La3N11Si6 (P4bm) by HSE06 -> net spin moment 0.00 μ_B/atom
YInO3 (Pnma) by HSE06 -> cell volume per atom 12.9 Å³/atom [measured: YInO3 (P63cm): volume = 13.86 Å³/atom (diffraction)]
β-gallium monosulfide (P6_3/mmc) by r2SCAN+rVV10 -> one-dimensional rms displacement of Ga atoms at 298 K 0.100 Å, one-dimensional rms displacement of S atoms at 298 K 0.098 Å
NbMn2 (Fd-3m) by r2SCAN -> largest on-site spin moment (sphere-integrated) 2.99 μB, energy difference E_non-AM − E_AM between the most stable non-altermagnetic and altermagnetic orders -11 meV per magnetic atom
BaPtTeO6 (P312) by PET-OMat-S (machine-learned potential) -> lowest optical phonon frequency at Γ (imaginary shown as negative) 86.68 cm^-1
Sr9Y2O12 (P-3m1) by HSE06 -> calculated electronic band gap 4.79 eV
CrFe2V3 (Cmmm) by r2SCAN -> d_NN(V–Fe) 2.54 Å, d_NN(V–Cr) 2.55 Å
Cu2Ti3V(PO4)6 (P1) by r2SCAN+U -> cell volume per atom 12.4 Å³/atom